As measured, Si0.5Ge0.5 (alloy, amorphous) has an optical gap of 1.43 eV (film, hydrogenated a-Si,Ge:H, about 50 at.% Ge, magnetron sputtered, Tauc plot). With HSE, we obtain for ordered Si0.5Ge0.5 [P-3m1] a calculated bandgap of 0.8 eV.
Calculations on NaAgLu2O4 [I-4m2] with HSE06@PBE yield a calculated bandgap of 2.0 eV.
With HSE, we obtain for Na3Zr2Sn2N5 [R3m] a calculated bandgap of 1.6 eV.
Calculations on NaBC [P63/mmc] with HSE yield a calculated bandgap of 1.8 eV.
Calculations on ordered Cd0.5Zn0.5S [P-4m2] (at 1 GPa) with GW (G0W0@PBE) yield a calculated bandgap of 2.4 eV.
With HSE, we obtain for BeGaBS4 [I-4] a calculated bandgap of 3.8 eV.
Calculations on YBiSe3 [Cmc21] with DFT-LDA yield a calculated bandgap of 1.4 eV.
Calculations on ordered Si0.75Ge0.25O2 [Cmmm] with PBEsol+U yield a calculated bandgap of 3.5 eV.
In the lab, KAg2PS4 (I-42m) shows an optical gap of 2.92 eV (at an unstated temperature, from a Tauc plot). Calculations on KAg2PS4 [I-42m] with DD-r2SCANH with spin-orbit coupling yield a calculated bandgap of 2.8 eV.
Calculations on Ni2OF3 [Amm2] with HSE yield a calculated bandgap of 2.4 eV.
Calculations on antiperovskite Ca3NSb (+0.8% uniaxial strain along [001]) with TASK yield a calculated bandgap of 1.4 eV.
Calculations on HfGe3O8 [Immm] with HSE06@PBE yield a calculated bandgap of 3.4 eV.
With r²SCAN, we obtain for ReIrAs4 [P21212] a calculated bandgap of 0.0 eV.
Calculations on HgZn2SSe2 [I-4m2] with HSE06@PBE yield a calculated bandgap of 1.4 eV.
Calculations on ordered K2Se0.5S0.5 [P4/mmm] with HSE yield a calculated bandgap of 3.1 eV.
With HSE, we obtain for Li5Si [P6/mmm] a calculated bandgap of 0.0 eV.